YGa<sub>3</sub>O<sub>6</sub> (space group R3) by HSE06+BSE -> n(589 nm) with excitonic effects 2.143
KLiZnTe<sub>2</sub> (space group C2/m), (100)-oriented surface, 18.0 Å film by hybrid DFT (HSE06) -> surface ionization potential 4.64 eV
TlTaF6 (space group Fm-3m) by DFT (LDA) -> volume per atom 24.2 Å^3/atom
Hf<sub>2</sub>RhGa<sub>2</sub> (space group C2/m) by DFT (r2SCAN) -> interband imaginary permittivity ε″ at 3 eV 12, interband imaginary permittivity ε″ at 5 eV 9.5
Zr2AsTe2 (space group R-3m) by r2SCAN+rVV10 -> calculated band gap including spin-orbit coupling 0.00 eV
Ca4HfNb3N8 (space group R-3m) by DFT (r2SCAN) -> maximum ρλ over the transport axes 25.2 ×10⁻¹⁶ Ω m²
Mo<sub>3</sub>C<sub>2</sub> (space group R-3c) by DFT-PBEsol -> volume per atom 11.5 Å^3/atom
In<sub>3</sub>SiCP<sub>2</sub>N (space group Pm) by DFT (r2SCAN) -> mean distance between the indium site and the 2 closest atoms 2.197 angstrom
vanadyl arsenate (space group Pnma) by DFT (r2SCAN) -> calculated minimum direct band gap 2.27 eV
Cs<sub>3</sub>Dy<sub>3</sub>HfS<sub>8</sub> (space group R-3m) by r2SCAN+rVV10 -> volume per atom 29.3 Å^3/atom
Bi<sub>12</sub>GeO<sub>20</sub> (space group I23) by BEEF-vdW -> ΔE<sub>f</sub> -1.29 eV atom⁻¹
Li<sub>2</sub>ZnGeF<sub>6</sub> (space group R3) by DFT (r2SCAN) -> m* of holes parallel to the (001) plane 4.5 m0, effective hole mass along the crystallographic c axis 2.6 m0
B2 TiCo (space group Pm-3m), (100)-oriented surface, Ti-terminated, with Co beneath and, on the other side, Co-terminated, with Ti beneath by DFT (r2SCAN) -> surface energy γ̄ (mean of top and bottom surfaces) 2.71 J m⁻², azimuthally averaged mean surface stress (tensile > 0) 2.1 N/m
AuVCl<sub>6</sub> (space group P-1) by r2SCAN+U+rVV10 -> ΔE<sub>f</sub> -0.92 eV atom⁻¹
Gd(OH)<sub>2</sub>Cl (space group Pnma) by r2SCAN+rVV10 -> Curie–Weiss temperature -3.5 K
Y<sub>2</sub>NS (space group P6<sub>3</sub>/mmc) by DFT (r2SCAN) -> Re(ε) at 633 nm 6.8, imaginary part of the dielectric function at 633 nm 8.5
Sr2Rh3Bi4 (space group Fmmm) by r2SCAN+rVV10 -> unsigned quadrupole coupling constant (QCC) of Bi 457 MHz, Bi NQR frequency ν<sub>NQR</sub> (highest line) 75.9 MHz
BaRu (space group P6<sub>3</sub>/mmc) by DFT-PBEsol -> volume per atom 28.5 Å^3/atom
InB<sub>2</sub>P<sub>2</sub>As (space group P3m1) by DFT-PBEsol -> volume per atom 16.1 Å^3/atom
double perovskite Sr<sub>2</sub>MnMoO<sub>6</sub> (space group P2<sub>1</sub>/c) by r2SCAN+U -> largest local spin moment inside an integration sphere 4.16 μB, energy difference E<sub>non</sub>-AM − E<sub>AM</sub> between the most stable non-altermagnetic and altermagnetic orders -3.4 meV per magnetic atom [experiment: ordered moment = 4.17 μB (for Mn, 1.8 K, neutron powder diffraction)]
kesterite-type copper zinc tin sulfide, +1% uniaxial strain along [001] by SevenNet-l3i5 (machine-learned potential) -> strain energy 0.249 meV atom⁻¹, uniaxial stress (tension positive) 0.393 GPa
MgTi<sub>2</sub>Pd<sub>4</sub>Zn (space group R-3m) by DFT (r2SCAN) -> plasma frequency 4.40 eV, rms electron group velocity at E<sub>F</sub> 3.99 ×10⁵ m/s, ρ<sub>0</sub> × λ 10.6 ×10⁻¹⁶ Ω m², plasma frequency along the direction where it is lowest 4.39 eV, ω<sub>p</sub>,max 4.40 eV, ρ × λ (best axis) 10.5 ×10⁻¹⁶ Ω m²
Zr3Fe on ZnO(0001) by DFT (r2SCAN) -> energy per unit interface area -5.27 J m⁻²
TlGd<sub>4</sub>Al<sub>3</sub>Ta<sub>2</sub>O<sub>16</sub> (space group P2<sub>1</sub>/c) by DFT (r2SCAN) (remark: the magnetic order is undecided) -> largest local moment 6.87 μB, J<sub>s</sub> 0.00 T, FM stabilisation energy against the most favourable competing order -2 meV per magnetic atom
amorphous Sb<sub>22</sub>Se<sub>78</sub> by r2SCAN+rVV10 -> vibrational specific heat (harmonic, T = 100 K) 0.213 J/(g K), vibrational specific heat (harmonic, T = 150 K) 0.245 J/(g K), vibrational specific heat (harmonic, T = 200 K) 0.259 J/(g K), vibrational specific heat (harmonic, T = 250 K) 0.267 J/(g K), vibrational specific heat (harmonic, T = 300 K) 0.271 J/(g K), vibrational specific heat (harmonic, T = 400 K) 0.276 J/(g K)
tin(II) monofluorophosphate (space group P2<sub>1</sub>/c), F<sub>i</sub>, in the growth that favours it most by r2SCAN+rVV10 with HSE06 band edges -> charge-state +1 formation energy (E<sub>F</sub> at the VB maximum) -0.19 eV, charge-state 0 formation energy (E<sub>F</sub> at the VB maximum) 1.89 eV, charge-state -1 formation energy (E<sub>F</sub> at the VB maximum) 3.04 eV
C<sub>20</sub>H<sub>32</sub>CdN<sub>4</sub>O<sub>6</sub>S<sub>2</sub> (space group P-1) by r2SCAN+rVV10 -> effective mass of electrons 18.00 m0
PdNi<sub>2</sub>InSb (space group P3m1), In<sub>Pd</sub><sup>0</sup>, 30-atom cell, from the pure elements by r2SCAN+rVV10 (remark: doubtful) -> E<sub>form</sub> 0.45 eV
Y<sub>2</sub>PdAu<sub>3</sub>Ge<sub>4</sub> (space group P-4m2) by DFT (r2SCAN) -> g(E<sub>F</sub>) 0.35 per eV per atom
Hg4CdTeS4 (space group I-4) by r2SCAN+rVV10 -> calculated E<sub>gap</sub> 0.00 eV
kyanite-type Al<sub>2</sub>GeO<sub>5</sub> by hybrid DFT (HSE06) -> high-frequency dielectric constant 3.10, refraction index 1.76, optical birefringence 0.011, sub-gap reflectivity R 0.076, electronic polarizability α<sub>e</sub> 7.61 Å³ per formula unit
LuH<sub>2</sub>Br (space group R-3m) by HSE06+D3 -> calculated E<sub>gap</sub> 2.38 eV